formula	functional	μ_spin(Co) [μB]	lab value
Heusler AlTiCo2	revPBE	0.65	ordered moment 0.35 μB (for Co)